LaB6 in Pm-3m (-2.4% biaxial strain in the (001) plane, other dimensions held) was studied in PBEsol, where its e-ph resistivity at 300 K (I ∥ ab) equals 5.540 μΩ-cm, its c-axis electron-phonon resistivity at 300 K equals 5.594 μΩ-cm, its EPC constant λ equals 0.194 and its 300 K electron mean free path equals 29.30 nm. Experiment gives unstrained LaB6 (CaB6 type, Pm-3m) a resistivity of 15 μΩ cm. Experiment gives unstrained LaB6 (CaB6-type cubic, Pm-3m) a resistivity of 8.9 μΩ cm (300 K, resistivity). Experiment gives unstrained LaB6 (Pm-3m) an electron–phonon coupling constant of 0.33 (by McMillan's formula, from superconducting transition temperature).

WRuN in R3m was studied in r2SCAN, where its (ρλ)_ab equals 10.55 10⁻¹⁶ Ω m² and its ρλ along the c-axis equals 20.09 10⁻¹⁶ Ω m².

YAgS2 in I41md was studied in r2SCANh, where its magnetic moment per atom equals 0.00 μ_B/atom.

Within r2SCAN+D3(BJ), a two-dimensional (2D) nanosheet of InGaTe2 (two layers, turned 180°, Te over In) is found to have an interlayer binding energy of the bilayer of 0.237 J/m2.

Within PBEsol, zinc-blende AlP (-1% uniaxial strain along [111]) is found to have a lowest optical-branch frequency at the BZ center (negative for an imaginary mode) of 437.0 cm-1, a lattice thermal conductivity (κxx + κyy + κzz)/3 at 300 K of 85.33 W/mK, a lattice contribution to the thermal conductivity normal to the c axis at 300 K of 86.14 W/mK and an average κL at 300 K (isotopically pure) of 85.33 W/mK. Measurements on unstrained AlP (F-43m) find a thermal conductivity of 0.9 W/(cm K) (300 K). Measurements on unstrained AlP (zincblende, F-43m) find a thermal conductivity of 90 W/(m K) (298 K).

BaB2O3F2 in P63cm was studied in HSE06, where its calculated direct band gap equals 8.79 eV.

Within MACE-MPA-0 (machine-learned potential), Fe2Co3Pt3 in Pmmm is found to have a cell volume per atom of 13.2 Å³/atom.

Li8MgCN2 in P63mc was studied in a learned potential, on a structure that the potential relaxed and DFT didn't, where its volume of the MLFF-optimized structure without DFT optimization equals 9.42 Å³/atom, its energy of formation ΔEf from a machine-learned interatomic potential at the geometry optimized with that potential rather than DFT equals -0.212 eV per atom and its ΔE_MLIP vs. competing phases (MLIP-relaxed, not DFT-relaxed) equals 154 meV atom⁻¹.

SrNiO3 in Pnma was studied in r2SCAN, where its enthalpy of formation equals -1.95 eV per atom.

Within PBEsol, rock-salt LiCl (+1.2% biaxial strain in the (001) plane) is found to have a lowest optical-branch frequency at the BZ center (negative for an imaginary mode) of 181.8 cm-1.

rutile TiO2 was studied in r2SCAN, where its optical dielectric constant equals 7.00, its min ω_opt(Γ) equals 75 cm-1 and its wavenumber of the highest vibrational mode at the Brillouin zone center with TO–LO splitting equals 811 cm-1. Experimentally, TiO2 (P42/mnm) has an electronic permittivity of 7 (rutile).

Within HSE06, K2TiO2S in C2/c is found to have a static εr of 13.9.